Simulation summary

r2SCAN run on orthorhombic Cu2In2O5 in Pna2_1, no. 33 finished: electron effective mass m* = 0.33 m_0
r2SCAN with HSE06 band edges run on BaSrZn2O2Se2 in P3m1, Cr on Zn's site, site 1c at 2/3 1/3 0.77, in the growth that favours it most (remark: further charges may be stable) finished: defect formation energy of the +2 charge state for EF at the valence band edge = -0.42 eV, defect formation energy of the +1 charge state for EF at the valence band edge = 0.39 eV, defect formation energy of the 0 charge state for EF at the valence band edge = 1.98 eV, defect formation energy of the -1 charge state for EF at the valence band edge = 4.93 eV
r2SCAN + SOC run on PdCr2S4 in Fd-3m finished: Pd orbital moment for magnetization along the a axis = 0.057 μB, Cr orbital moment for magnetization along the a axis = -0.015 μB
r2SCAN+U run on monoclinic Fe2O5P in C2/c, no. 15 finished: highest lattice vibrational frequency = 1149 1/cm, zone-center wavenumber νLO of the highest longitudinal mode = 1096 1/cm, mean phonon frequency = 438 1/cm, Debye temperature ΘD based on the mean phonon frequency ⟨ω⟩ = 840 K, largest gap in the phonon spectrum = 372 1/cm, zero-point energy (ZPE) = 81.5 meV/atom
r2SCAN run on Hf3Au4Si2 in P-62m finished: interband part of Im ε(ω) at a photon energy of 3 eV = 20, interband part of Im ε(ω) at a photon energy of 5 eV = 10
r2SCAN + SOC run on elpasolite AlF6K2Na, hole transport (remark: The holes are so heavy that they may hop rather than move in bands, which the calculation assumes) finished: thermoelectric power at 900 K and a carrier density of 1e+18 cm⁻³ = 901 μV K⁻¹, thermoelectric power at 900 K and a carrier density of 1e+19 cm⁻³ = 703 μV K⁻¹, thermoelectric power at 900 K and a carrier density of 1e+20 cm⁻³ = 505 μV K⁻¹, thermoelectric power at 900 K and a carrier density of 1e+21 cm⁻³ = 306 μV K⁻¹
r2SCAN + SOC run on SnO in Pca21, electrons finished: thermoelectric power at 300 K and a carrier density of 1e+18 cm⁻³ = -496 μV K⁻¹, thermoelectric power at 300 K and a carrier density of 1e+19 cm⁻³ = -302 μV K⁻¹, thermoelectric power at 300 K and a carrier density of 1e+20 cm⁻³ = -144 μV K⁻¹, thermoelectric power at 300 K and a carrier density of 1e+21 cm⁻³ = -53 μV K⁻¹
r2SCAN+rVV10 with HSE06 band edges run on cubic ZnSe (100)/cubic CaS (100) junction finished: valence-band edge of the film above that of the substrate = 0.881 eV, conduction-band edge of the film above that of the substrate = -0.173 eV
r2SCAN+rVV10 run on tetragonal Ag8Pd in I4/mmm, no. 139 finished: average volume per atom = 16.6 Å³ per atom
r2SCAN+rVV10 run on monoclinic HoNd2S6Tl3 in C2/m, no. 12 finished: average volume of thallium atoms by Bader partitioning = 30.0 Å^3, average volume of neodymium atoms by Bader partitioning = 19.0 Å^3, average volume of holmium atoms by Bader partitioning = 15.4 Å^3, average volume of sulfur atoms by Bader partitioning = 29.8 Å^3
BEEF-vdW run on MnBiNbO5 in P1, Pb substituting for Bi, 1 in 4 (remark: doubtful: it includes the strain energy of another functional's geometry) finished: ΔE_sub = -0.26 eV
r2SCAN+rVV10 run on amorphous silicon potassium magnesium oxide (Si0.55K0.23Mg0.22O1.435) (remark: a learned potential made the glass) finished: vibrational specific heat (harmonic, T = 500 K) = 0.950 J/g·K, vibrational specific heat (harmonic, T = 600 K) = 1.00 J/g·K
r2SCAN run on Ca2Pd2Ag in Immm finished: electrical resistivity of a square nanowire 8 nm wide at 300 K (r2SCAN, with any SOC correction) = 22.2 μΩ-cm, Drude relaxation time at 300 K (r2SCAN, with any spin-orbit correction) = 29.7 fs, phonon-limited resistivity at 77 K from the Ziman formula (r2SCAN, including any spin-orbit correction) = 1.43 μΩ-cm, r2SCAN plasma energy including any spin-orbit correction = 4.80 eV, temperature coefficient of the phonon-limited resistivity at 300 K (r2SCAN, with any spin-orbit correction) = 0.347 % per K, maximum-to-minimum directional resistivity ratio from r2SCAN with any spin-orbit coupling correction = 1.65
r2SCAN with HSE06 band edges run on 8H-CSi, C on the Si site (CSi), 2b site (1/3, 2/3, 0.38), under the growth conditions most favorable for the defect finished: defect formation energy of the +2 charge state for EF at the valence band edge = 3.75 eV, defect formation energy of the +1 charge state for EF at the valence band edge = 3.40 eV, defect formation energy of the 0 charge state for EF at the valence band edge = 3.23 eV
vdW-DF3-opt2 run on TiCl4 in P21/c finished: average volume per atom = 28.4 Å³ per atom; vs experiment: volume 29.62 Å³/atom (150 K, diffraction)
r2SCAN+rVV10 run on monoclinic CsCuTe in C2/m, no. 12 finished: main component Vzz of the EFG tensor at Cs = 3.15 ×10²¹ V/m², asymmetry parameter of the electric field gradient at Cs = 0.22, magnitude of the Cs quadrupole coupling constant = 0.261 MHz, highest ν_NQR(Cs) = 0.056 MHz, main component Vzz of the EFG tensor at Cu = 9.17 ×10²¹ V/m², asymmetry parameter of the electric field gradient at Cu = 0.17
r2SCAN+rVV10 run on monoclinic Cs2S6TiU2 in C2/m, no. 12 finished: intraband plasma frequency = 0.97 eV, root-mean-square Fermi velocity = 2.00 ×10⁵ m/s, figure of merit ρ0λ = 112 ×10⁻¹⁶ Ω m², lowest free-carrier plasma energy = 0.09 eV, plasma frequency along the direction where it is highest = 1.48 eV, ρλ along the most favorable axis = 49.8 ×10⁻¹⁶ Ω m²
r2SCAN run on tetragonal CuGa3La2Pt4 in P-4m2, no. 115 finished: absorption cross section per unit volume of a small sphere in water from 400 to 700 nm = 20 μm²/μm³, absorption cross section per unit volume of a small sphere in water from 700 to 1350 nm = 5.5 μm²/μm³
rVV10 run on monoclinic Hf2MnS3Se3 in Cm, no. 8, at the lattice parameters of Ti2MnSe3S3 finished: average DOS within approximately ±0.2 eV of the Fermi level = 0.198 states/eV per atom, near-EF spin polarization = -38.33 %, maximum site-projected spin moment = 2.663 μB
HSE06 run on hexagonal C3CoN3Ra3 in P6_3/m, no. 176 finished: calculated energy band gap = 1.05 eV
r2SCAN with HSE06 band edges run on AgGaSiS4 in I-4, P on Si's site (remark: further charges may be stable) finished: zero-phonon line energy E_ZPL for capture of a hole by the defect with charge -1 = 2.17 eV, lattice relaxation energy for hole capture by the -1 charge state = 0.69 eV, average phonon energy ⟨ħω⟩ for hole trapping at a defect of charge -1 = 30 meV, lower bound to the Huang-Rhys S factor for hole capture at a centre in charge state -1 = 23.3, classical barrier ΔEb for non-radiative hole capture in the -1 charge state = 0.78 eV, luminescence band maximum for radiative capture of a hole by the defect with charge -1 = 1.47 eV
r2SCAN run on TiNi9As2 in P4/mmm finished: CIELAB lightness = 81, CIELAB a* (+ red, − green) = 3, b* value = 3, CIELAB chroma = 4
r2SCAN run on orthorhombic Hf3Ni2Zr in Cmcm, no. 63 finished: Fermi-level DOS projected onto Hf 5d orbitals (per eV per Hf atom) = 0.79, Fermi-level DOS projected onto Zr 4d orbitals (per eV per Zr atom) = 0.70, Fermi-level DOS projected onto Ni 3d orbitals (per eV per Ni atom) = 0.31
r2SCAN run on monoclinic As2GaIn2P in Pm, no. 6, Sn substitutional on As (SnAs) (site 4 of 4), 1/8 substitution (remark: doubtful: the moment doesn't fit the electron count, so bands are partly filled on this k-mesh) finished: net spin magnetic moment per cell = 0.630 μB, maximum site-projected spin moment = 0.136 μB